Simulation summary

Tl5Te3 (I4/mcm)
functional: r²SCAN+rVV10
unscreened Drude ħω_p: 2.46 eV
smallest principal Drude plasma energy ħω_p: 1.92 eV
energy of the lowest plasmon mode: 11.67 eV
fraction of incident sunlight absorbed by an opaque specimen: 54 %
daylight transmittance of a 10 nm film: 17 %
width of the hyperbolic region: 0.00 eV

LiBO2 (lithium metaborate) (No. 14)
functional: r²SCAN
computed band gap: 6.25 eV
observed: optical gap = 7.56 eV (vacuum-UV transmission cutoff)

Co7Ga (No. 225)
functional: r²SCAN
d ln M/d ln V: 0.47
bulk modulus −V(∂P/∂V): 197 GPa

Lu2OSeF2 (No. 166), -2% biaxial strain in the (11-20) plane
functional: HSE06
computed band gap: 3.91 eV

Ca5Ge3O11 (No. 2), point defect Sb_Ge, site 2i at 0.21 0.21 0.02
functional: r²SCAN with HSE06 band edges
zero-phonon line energy E_ZPL for capture of a hole by the defect with charge -1: 2.81 eV
relaxation energy E_rel (hole capture, initial charge -1): 1.24 eV
mean phonon energy E_ph for capture of a hole by the -1 charge state: 55 meV
lower bound on the Huang–Rhys factor S for hole capture in charge state -1: 22.6
ΔE_b (classical, nonradiative hole capture, q = -1): 0.50 eV
PL band maximum ħω_max for radiative capture of a VBM hole in charge state -1: 1.57 eV

Ba3Sn2 (No. 96), point defect Ge_Sn, in the growth that favours it most
functional: r²SCAN with HSE06 band edges
defect formation energy E^f for a mid-gap Fermi level: 0.25 eV

Ba7Al13 (P-3m1), (10-11) surface, ending in Al over Ba
functional: r²SCAN
work function φ: 1.90 eV

NbV2Ir3 (P4/mmm)
functional: r²SCAN
avg. spin mag. moment per V (own + induced): 0.84 Bohr magnetons

Cu2ZnSnS4 (I-4), +3% uniaxial strain along [001], other dimensions held
functional: GW (G0W0 from r²SCAN)
computed band gap: 0.77 eV

Cr2SeSBr2 (No. 25)
functional: HSE06
computed direct band gap: 1.36 eV

Rb2IrO2F4(110) (No. 12), 5.2 Å film
functional: r²SCAN
average nearest-neighbor distance: 2.104 Å
film thickness measured between the outermost atomic centers: 3.232 Å
closest atom–atom distance: 1.782 Å

Pb2SbI (R-3m), interstitial Co
functional: a hydrogen-like model (on r²SCAN+rVV10's band mass)
remark: a hydrogen-like estimate
acceptor transition level relative to the valence band maximum: 0.00 eV
min(E_T − E_V, E_C − E_T) for the deepest defect level: 0.00 eV

MgMnInO4 (No. 91)
functional: HSE06
computed band gap: 2.63 eV

AlMgCaON glass (29.7 at.% Al, 11.2 at.% Mg, 7.8 at.% Ca, 27.2 at.% O and 24.1 at.% N)
functional: r²SCAN+rVV10
remark: a learned potential made the glass
optical dielectric constant: 3.59
static dielectric constant: 11.0

ordered BeHg0.5Zn1.5Te3 (No. 156)
functional: PBEsol0
computed min. direct gap: 2.107 eV

double perovskite Sr2MgUO6
functional: r²SCAN with spin–orbit coupling
SOC-induced valence-band spin splitting: 0.00 meV
spin-splitting parameter α of the valence band: 0.00 eV Å
conduction-electron spin splitting: 0.00 meV
spin-splitting parameter α of the conduction band: 0.00 eV Å